{"compound": "zircon-type ZrSiO4", "method": "r²SCAN", "mean sound velocity (Debye average) [km s⁻¹]": 5.28, "maximum speed of sound in any direction [km s⁻¹]": 10.17, "slowest speed of sound in any crystal direction [km s⁻¹]": 3.26, "longitudinal acoustic impedance of the polycrystalline aggregate [MRayl]": 41.3, "κ_min (Cahill, 300 K) [W m⁻¹ K⁻¹]": 1.48, "lab value": "mean speed of sound = 5.351 km/s (measured elastic constants)"}